GeO8Si3 [Cmmm]
functional: rVV10
V/N: 8.6 Å³ per atom

Br2Ce2Se [R-3m]
functional: r2SCAN+rVV10
V/N: 30.8 Å³ per atom

wurtzite-stannite CdGeLi2S4
functional: BLYP
V/N: 22.9 Å³ per atom
measured: volume 21.10 Å³/atom (296 K, diffraction)

CsCl-type AgLa
functional: SCAN
V/N: 27.4 Å³ per atom
measured: volume 26.58 Å³/atom (diffraction)

Ag2BaGe3 [P6/mmm]
functional: PBEsol
V/N: 21.6 Å³ per atom

Ca2Ga2O5 [Ima2], (001) plane strained biaxially by -1%
functional: PBEsol
V/N: 11.9 Å³ per atom

sodium [Im-3m]
functional: r²SCAN
V/N: 37.7 Å³ per atom
measured: volume 37.98 Å³/atom (78 K, diffraction)

N3ScTi2 [C2/m]
functional: r²SCAN
V/N: 10.0 Å³ per atom

As4Fe2Hf2Pd2Ti [Pm]
functional: r²SCAN
V/N: 16.8 Å³ per atom

lithium perchlorate [Pnma]
functional: vdW-DF3-opt2
V/N: 11.7 Å³ per atom
measured: volume 12.05 Å³/atom (diffraction)

Ag3Cu [Pmm2]
functional: SOGGA
V/N: 15.2 Å³ per atom

C12H14N2O4SZn [P-1]
functional: r2SCAN+rVV10
V/N: 9.4 Å³ per atom

BiGeSr4 [C2/c]
functional: r²SCAN
V/N: 39.0 Å³ per atom

As4BeMgPbSn [C2]
functional: PET-MAD-S 1.6+D3(BJ) (machine-learned potential)
V/N: 25.1 Å³ per atom

SbSc4Te3 [I4/mmm]
functional: r2SCAN+rVV10
V/N: 25.2 Å³ per atom

S4Sc2Zr [Cmmm]
functional: PBEsol
V/N: 19.0 Å³ per atom

CuFeMnS4 [P4122]
functional: r²SCAN
V/N: 17.1 Å³ per atom

PtInSi [P4/nmm]
functional: PBEsol
V/N: 18.5 Å³ per atom

CrO6RuTl [P-31c]
functional: r²SCAN
V/N: 11.7 Å³ per atom

MgCdS2 [R3m]
functional: r²SCAN
V/N: 24.0 Å³ per atom

Al2C11Ga2O6Si11 [P3m1]
functional: r2SCAN+rVV10
V/N: 10.3 Å³ per atom

Sc2AuZn16 [R3m]
functional: r²SCAN
V/N: 15.1 Å³ per atom

CdPbSeTe [P3m1]
functional: r2SCAN+D3(BJ)
V/N: 33.8 Å³ per atom

CaIrLa2O6 [P21/c]
functional: r²SCAN
V/N: 13.7 Å³ per atom